DFT results

W3MoS6Se2 [Cm, No. 8], free-standing 2D crystal, 1L nanosheet by PBE+D3(BJ) -> cleaving energy 0.56 J/m²
NaHoTi2O6 [Pm, No. 6] by HSE06 (remark: 4f levels left out) -> calculated Eg^dir 4.11 eV
Cr3V2O10 [P21/c, No. 14] by r²SCAN+U -> calculated bandgap 0.00 eV
Ir3Si [Pm-3m, No. 221], fixed Ni3Si cell by r²SCAN -> D(E) averaged from about 0.2 eV below to about 0.2 eV above EF 0.664 states/eV per atom, direction-averaged Drude plasma frequency 6.665 eV, direction-averaged ρλ 6.444 10⁻¹⁶ Ω m²
delafossite ScCuO2 [R-3m, No. 166], at p = 7.5 GPa by PBEsol (remark: without LO-TO splitting) -> highest-frequency Γ mode without LO–TO splitting 731 cm-1
zinc-blende BP [F-43m] by HSE06@PBE -> calculated minimum direct energy gap 4.308 eV; vs experimental value: BP (F-43m): smallest direct gap 4.25 eV (film, photo- and electroreflectance)
BaTi6S8 [P-6, No. 174] by r²SCAN -> crystallographic density Dx 4.22 g cm⁻³, energy relative to competing phases 38 meV per atom, E_coh 5.31 eV/atom, D(EF) 0.42 per eV per atom
FeGe [I-4m2] by r²SCAN -> site magnetic moment (max.) 2.83 Bohr magnetons, magnetization 0.00 T, absolute value of the spin polarization at EF 0.0 %, energetic preference for ferromagnetism over the lowest-lying alternative ordering -52 meV per magnetic atom; vs experimental value: FeGe (B20, P213): saturation moment per atom 0.5 μB (bulk, field-saturated helimagnet); FeGe (hexagonal, P6/mmm): ordered moment 1.67 μB (for Fe, 4.2 K)
LiNi2BeSi2 [P-3m1] by r²SCAN -> crystallographic density Dx 5.02 g cm⁻³, energy relative to competing phases 107 meV per atom, E_coh 4.34 eV/atom, D(EF) 0.20 per eV per atom
WMn3B4 [Cm, No. 8] by r²SCAN -> net spin moment 0.90 μB per atom
InTeCl [P3m1] by HSE06+D3 -> net spin moment 0.00 μB per atom
HfSSe [P2/m], sheet, 2 layers by PBE+D3(BJ) -> cleaving energy 0.42 J/m²
CdO [Fm-3m], (001) surface, 18.8 Å film by LDA (remark: doubtful) -> electron work function 5.20 eV
Ag2BaSiSe4 [I-42m, No. 121] by r²SCAN+rVV10 -> heat of formation -0.92 eV/atom
Rb2Pt4Pb3 [Fmmm, No. 69] by r²SCAN+rVV10 -> heat of formation 0.09 eV/atom
Cs8Co2Se6I3 [Cm, No. 8] by r²SCAN+rVV10 -> energy relative to competing phases 79 meV per atom, E_coh 3.11 eV/atom